crystal & space group & system & method & remark & result & experiment \\
\hline
PtLa₂Si₃ & P6/mmm & (10-11)-oriented surface & r2SCAN & - & E_vac − E_F 2.91 eV & - \\
URb₂CsF₈ & I-4m2 & - & r²SCAN+U & - & formation energy relative to the convex hull 11 meV atom⁻¹; density 4.74 g cm⁻³ & - \\
tetragonal YC₂ & I4/mmm & +1% (001) biaxial strain & HSE06 & - & electronic density of states near the Fermi level (within about 0.2 eV) 0.226 states/eV per atom; mean carrier speed at the Fermi energy 10.52 10⁵ m/s; energy relative to the unstrained structure 2.130 meV atom⁻¹; mean in-plane stress σ_∥ (positive = tensile) 2.488 GPa & - \\
chalcopyrite GaAgSe₂ & - & - & PET-MAD-S 1.6 (machine-learned potential) & - & mean atomic volume 24.9 Å3/atom & volume 24.42 Å³/atom (diffraction) \\
Sn3Te2Cl2 & C2/m & - & r²SCAN+rVV10 & - & formation energy relative to the convex hull 56 meV atom⁻¹; cohesive energy per atom 3.20 eV atom⁻¹; density 5.19 g cm⁻³; heat of formation with spin-orbit effects included -0.618 eV atom⁻¹ & - \\
Fe₇₃Ni₇B₂₀ metallic glass & - & - & r2SCAN & a learned potential made the glass; this method failed its lab check & lattice thermal conductivity at room temperature 0.94 W/m-K & - \\
PtNi₇ & Fm-3m & - & r2SCAN & - & formation energy per atom -0.03 eV atom⁻¹ & - \\
Eu2Au3Al4Si2 & Cmmm & - & r2SCAN & - & DOS at the Fermi level (SOC included) 0.63 per eV per atom & - \\
Bi₇Ba₁₀Sb₃O₃₀ & P-1 & - & r2SCAN & - & formation energy relative to the convex hull 2 meV atom⁻¹; cohesive energy per atom 4.72 eV atom⁻¹; density 7.61 g cm⁻³; heat of formation with spin-orbit effects included -2.065 eV atom⁻¹ & - \\
BaZnIn & C2/m & - & N12 & - & electronic density of states near the Fermi level (within about 0.2 eV) 0.805 states/eV per atom & - \\
Zn₁₁AgSr & C2/m & - & r2SCAN & - & closest Zn–Zn contact distance 2.57 Å; first-neighbor distance r(Ag–Zn) 2.59 Å; first-neighbor distance r(Sr–Zn) 3.24 Å & - \\
C₈H₁₈N₄O₆ & P2₁/c & 2 GPa & DD-PBE0 & - & calculated direct band gap 7.037 eV & - \\
CrVB & Cmcm & - & r2SCAN & - & lightness (L*) 80; a* (CIELAB colour) 0.00; CIELAB yellow-blue coordinate b* 3; CIELAB chroma C* 3 & - \\
Mn₅V₄Ti & P4/mmm & - & r2SCAN & - & volume-normalized absorption cross section of a small nanosphere in water (400–700 nm) 10 μm²/μm³; volume-normalized absorption cross section of a small nanosphere in water (700–1350 nm) 5.4 μm²/μm³ & - \\
Sr2TmMoO6 & C2/m & - & r²SCAN+U & - & net magnetisation without the 4f contribution 0.00 μB per formula unit & - \\
ZrSi & F-43m & - & PBEsol & - & formation energy per atom 0.49 eV atom⁻¹ & ZrSi (phase not stated): formation enthalpy -147.8 kJ/mol, or -0.7659 eV/atom \\